First-principles data

hexagonal Br2 Er1 H1 (P6₃/mmc) was studied in rVV10, where its volume equals 22.1 Å³ per atom.
Within PET-OMAD-S+D3(BJ) (machine-learned potential), orthorhombic Be1 Hg2 Te3 (Cmc2₁) is found to have a volume of 28.5 Å³ per atom.
Within r2SCAN+rVV10, C21H14BrFO2S (P-1) is found to have a volume of 10.3 Å³ per atom.
CaIrRuSi2 (I-4m2) was studied in PET-OMAD-S (machine-learned potential), where its volume equals 16.5 Å³ per atom.
Within AM05, hexagonal As1 Au1 Sr1 (P6̄m2) is found to have a volume of 24.5 Å³ per atom.
orthorhombic ordered MgS₀.₂Se₀.₈ (Immm) (at 8 GPa) was studied in PET-OMAD-S (machine-learned potential), where its volume equals 17.8 Å³ per atom.
In the lab, B8 Ru7 Sr2 (P42/m) shows a volume of 12.40 Å³/atom (diffraction). tetragonal B8 Ru7 Sr2 (P4₂/m) was studied in DFT (r2SCAN), where its volume equals 12.4 Å³ per atom.
rhombohedral Co1 Ir3 Nb2 (R3̄m) was studied in SevenNet-0 (machine-learned potential), where its volume equals 15.1 Å³ per atom.
Within DFT (r2SCAN), FeSi4 (Fmmm) is found to have a volume of 14.0 Å³ per atom.
Within DFT (r2SCAN), monoclinic Ge3 N5 Ti1 (P2₁/m) is found to have a volume of 12.2 Å³ per atom.
orthorhombic As1 Ta1 Te1 (Immm) was studied in DFT (PBEsol), where its volume equals 20.5 Å³ per atom.
Zr2CoIr2CuAl2 (P-4m2) was studied in DFT (r2SCAN), where its volume equals 15.3 Å³ per atom.